With PET-OMAD-S (machine-learned potential), we obtain for RuAl2 [I4/mmm] ([001] axis strained uniaxially by +2.25%) a lowest Γ-point phonon frequency excluding acoustic modes (imaginary reported as negative) of 226.2 cm-1.

Calculations on a native O interstitial (O_i) in Mg6SnO8 [Fm-3m] with hybrid DFT (HSE06) (remark: The perfect crystal gains by a distortion that a defect or a carrier set off in another calculation, so it is probably unstable at 0 K, and these numbers are for the undistorted form) yield a (0/2+) thermodynamic transition level above the valence band edge of 0.56 eV, a (0/2+) thermodynamic transition level below the conduction band edge of 5.01 eV, a (-/0) thermodynamic transition level above the valence band edge of 4.35 eV, a (-/0) thermodynamic transition level below the conduction band edge of 1.23 eV, a (2-/-) thermodynamic transition level above the valence band edge of 4.57 eV and a (2-/-) thermodynamic transition level below the conduction band edge of 1.00 eV.

With r²SCAN+rVV10, we obtain for C6Te2F12 [P21/c] a mean atomic volume of 14 Å³ per atom.

With DFT (r2SCAN), we obtain for filled Re3B-type V3PN a frequency of the highest phonon mode of 679 cm-1, a centroid of the phonon DOS of 322 cm-1, a Debye temperature θ_D from the average phonon frequency of 617 K, a largest phonon band gap of 102 cm-1, a zero-point energy (ZPE) of 59.8 meV atom⁻¹ and a gravimetric heat capacity at constant volume (298 K) of 0.508 J/g·K. When V3PN (Cmcm) is measured, the Debye temperature is 489 K (polycrystal, calorimetric, T^3 term of low-temperature heat capacity).

Calculations on Na2Y2O(BO3)2 [P21/c] with DFT (r2SCAN) yield an avg. Bader vol. (Na) of 8.4 Å³, an avg. Bader vol. (Y) of 12.0 Å³, an avg. Bader vol. (B) of 1.6 Å³ and an avg. Bader vol. (O) of 14.9 Å³.

Calculations on Ca2PaIr2 [C2/c] with DFT (r2SCAN) yield an EFG tensor eigenvalue V_zz for Ca of -3.27 ×10²¹ V/m², a η_Q(Ca) of 0.53, an unsigned quadrupole coupling constant (QCC) of Ca of 3.23 MHz and a max. NQR freq. (Ca) of 0.671 MHz.

With DFT (r2SCAN), we obtain for Ti3Rh2IrGa3 [P-62m] a Ga 4s electron count per atom (filled states) of 1.1, an occupied Ga 4s band center relative to the Fermi level of -7.51 eV, a Ga 4p electron count per atom (filled states) of 2.4 and an occupied Ga 4p band center relative to the Fermi level of -3.60 eV.

Calculations on Ca2Zn2Sn [Immm] with DFT (r2SCAN) yield a density of states at the Fermi level with spin-orbit coupling of 0.37 per eV per atom.